Calculated properties

r2SCAN+rVV10 gives C16H20Cl2CuN8O6 (space group P-1) a heat of formation of -0.4 eV/atom. Measurements on V3Si (Pm-3n) find a formation enthalpy of -36.9 kcal/mol (298 K). PET-OMat (a learned potential that was trained on PBE), at its own relaxed structure and not DFT's predicts that A15 V₃Si has a heat of formation of -0.5 eV/atom. DFT-r2SCAN predicts that Pb₄LaSb₃O₁₃ (space group R3m) has a heat of formation of -1.8 eV/atom. DFT-r2SCAN predicts that intermetallic YMgPt₂Ga₄ (space group Amm2) has a heat of formation of -0.8 eV/atom. r2SCAN+rVV10 predicts that the titanium tin antimonide TiSn₃Sb₅ (space group Pma2) has a heat of formation of -0.1 eV/atom. In the lab, Y5Sn3 (P63/mcm) shows a formation enthalpy of -582.4 kJ/mol (calorimetry). DFT-PBE predicts that intermetallic Y₅Sn₃ (space group P6₃/mcm) has a heat of formation of -0.8 eV/atom. r2SCAN+rVV10 predicts that the chromium tin sulfide CrSnS₃ (space group R-3) has a heat of formation of -0.7 eV/atom. DFT-r2SCAN gives Ba2Pt2Au2BiAsSb2 (space group Pm) a heat of formation of -0.8 eV/atom. DFT-PBEsol gives the magnesium cadmium zinc selenide MgCd₂ZnSe₄ (space group Cm) a heat of formation of -0.7 eV/atom. DFT (LDA) predicts that C₅₂H₄₆S₄ (space group P-1) (remark: doubtful: it includes the strain energy of another functional's geometry) has a heat of formation of 0.0 eV/atom. DFT-r2SCAN predicts that the lead silicide PbSi₃ (space group P-4m2) has a heat of formation of 0.3 eV/atom. r2SCAN+rVV10 predicts that Sc4GeAsTe2 (space group P2/m) has a heat of formation of -1.4 eV/atom.